Simulation summary

WCrRuPt (No. 47)
functional: DFT-r2SCAN
color coordinate L*: 83
CIE a*: 1
CIE b*: 2
chroma (C*_ab): 3

Pt2Ga2Te5 (No. 156)
functional: r2SCAN+rVV10
volume: 27 Å3/atom

NiCuBi2 (No. 164)
functional: DFT-r2SCAN
N(E) within ~0.2 eV of E_F: 0.392 states/eV per atom
mean Fermi speed: 7.441 10⁵ m/s

NaTlO2 (No. 160)
functional: RPA@r2SCAN
formation energy from the elements: -1.2 eV per atom

CoBe12 (No. 139)
functional: DFT-r2SCAN
imaginary dielectric function ε_2 (interband only) at 0.5 eV: 18
imaginary dielectric function ε_2 (interband only) at 0.75 eV: 22
imaginary dielectric function ε_2 (interband only) at 1 eV: 31
imaginary dielectric function ε_2 (interband only) at 1.25 eV: 31
imaginary dielectric function ε_2 (interband only) at 1.5 eV: 25
imaginary dielectric function ε_2 (interband only) at 2 eV: 18

Sn3IrS8 (R-3m), (10-17) surface, ending in 2 S (out of 3 S) over S (out of 3 S), S, SnIr, S, 2 S (out of 3 S) and 2 Sn and, on the other side, ending in S (out of 3 S) over 2 S (out of 3 S), 2 Sn, S (out of 3 S) and S
functional: r2SCAN+rVV10
averaged surface energy E_surf: 0.34 J/m²
directionally averaged mean tensile surface stress f: 0.1 N/m

CoGa2S4 (No. 82), spins 120° spiral
functional: DFT-PBEsol
largest atomic spin magnetic moment: 2.098 μ_B
total energy relative to the calculation initialised with parallel magnetic moments: -11.40 meV per Co atom

Fe3Co4Pt (No. 123)
functional: DFT-r2SCAN
calculated SOC-corrected band gap: 0.00 eV

BiCuP2Se6 (No. 148)
functional: DFT-HSE06
calculated bandgap energy: 1.7 eV
lab value: BiCuP2Se6 (P-31c): band gap = 1.2 eV (powder, 295 K, diffuse reflectance)

Sc3RhO (No. 140)
functional: DFT-r2SCAN
wavelength of the dip in R(λ): 620 nm
R at the reflectance dip: 37 %

Pm2Zr2O7 (No. 4)
functional: DFT-HSE06
remark: 4f levels left out
calculated E_g^dir: 5.55 eV

Fr3FeBr5 (No. 72)
functional: r2SCAN+U+rVV10
calculated E_g^dir: 2.82 eV
calculated SOC-corrected band gap: 2.80 eV

Cd2FeGeO4 (No. 1)
functional: r2SCAN+U
average vibrational frequency of the cadmium atoms: 99 cm^-1
average vibrational frequency of the iron atoms: 174 cm^-1
average vibrational frequency of the germanium atoms: 282 cm^-1
average vibrational frequency of the oxygen atoms: 397 cm^-1

NdTa2O6F (No. 74)
functional: DFT-r2SCAN
formation energy from the elements: -3.4 eV per atom

RbTi2(PO4)3 (R-3c)
functional: DFT-r2SCAN
hole–LO-phonon Fröhlich coupling α_h: 4.50
polaron binding energy for holes: 414 meV
mean energy of the longitudinal polar phonons: 86 meV

LiZrRhSn (No. 216)
functional: r2SCAN+rVV10
calculated E_g^dir: 2.08 eV

Hg2Zn3Te5 (I-4m2), -1.5% biaxial strain in the (001) plane
functional: DFT-PBEsol
strain-induced change in total energy: 2.554 meV atom⁻¹
mean biaxial stress (tension positive): -0.811 GPa

SrMg2 (No. 74)
functional: DFT-r2SCAN
unscreened free-carrier plasma energy ħω_p: 4.15 eV
lowest bare plasma energy over all polarisations: 3.93 eV
position of the lowest plasmon resonance: 9.33 eV
plasmonic FOM (−Re ε/Im ε) at 633 nm: 1.9
fraction of incident sunlight absorbed by an opaque specimen: 24 %
T_vis of a 10 nm film: 45 %

Nb5Ru6Cu (No. 71)
functional: DFT-r2SCAN
nearest-neighbour bond length d(Nb–Ru): 2.62 Å
nearest-neighbour bond length d(Ru–Cu): 2.70 Å

La2Ag2SiZn (No. 156)
functional: DFT-PBEsol
minimum optical phonon frequency ω_min at the Γ point (imaginary modes negative): 64.84 cm^-1

Nb4VMo3 (No. 47)
functional: DFT-r2SCAN
volume: 17 Å3/atom

SmTiO3 (No. 62), at 300 K
functional: r2SCAN+U
a-axis lattice thermal conductivity: 6.4 W/m·K
κ_L along b: 6.0 W/m·K
lattice thermal conductivity along the c axis: 6.2 W/m·K

Ba2USe2S2 (I4/mmm)
functional: r2SCAN+rVV10
color coordinate L*: 54
CIE a*: 0.00
CIE b*: -5
chroma (C*_ab): 5

CuMn2WO6 (No. 1)
functional: r2SCAN+U
B_0: 131 GPa

Ba6BiP3 (P21/m)
functional: r2SCAN+rVV10 shifted to the HSE06 gap
refractive index n_b at 589 nm: 3.13
refractive index at 589 nm at 49° to the c axis: 3.31
refractive index n at 32° from [100] (λ = 589 nm): 3.76

scheelite-type CaMoO4 (No. 88)
functional: DFT-HSE06
calculated E_g^dir: 4.88 eV
calculated SOC-corrected band gap: 4.88 eV
lab value: band gap = 4.5 eV (tetragonal scheelite, single crystal, optical absorption), band gap = 3.87 eV (powder, optical band gap)

SnP2O3Cl8(1 0 0) (No. 2), Cl-terminated, with Cl and Cl beneath
functional: r2SCAN+rVV10
vertical relaxation of surface chlorine (negative towards the centre of the slab): 0.03 Å

Zr2Zn3 (No. 127)
functional: DFT-r2SCAN
formation energy from the elements: -0.3 eV per atom

Sr8In2Ga (C2/m)
functional: DFT-r2SCAN
d ln M/d ln V: 1.75
bulk modulus under hydrostatic loading: 19.4 GPa

Si4C4O (No. 164)
functional: DFT-HSE06
calculated E_g^dir: 4.12 eV

Mg2Al2S5 (No. 164), Ni substituting for Mg
functional: r2SCAN+rVV10 with HSE06 band edges
charge-state transition level (+/2+) referenced to the VBM: 0.35 eV
charge-state transition level (+/2+) under the CBM: 2.59 eV
charge-state transition level (0/+) referenced to the VBM: 0.59 eV
charge-state transition level (0/+) under the CBM: 2.35 eV
charge-state transition level (−/0) referenced to the VBM: 2.88 eV
charge-state transition level (−/0) under the CBM: 0.06 eV

NbV5 (No. 10)
functional: DFT-r2SCAN
N(E) within ~0.4 eV of E_F: 1.533 states/eV per atom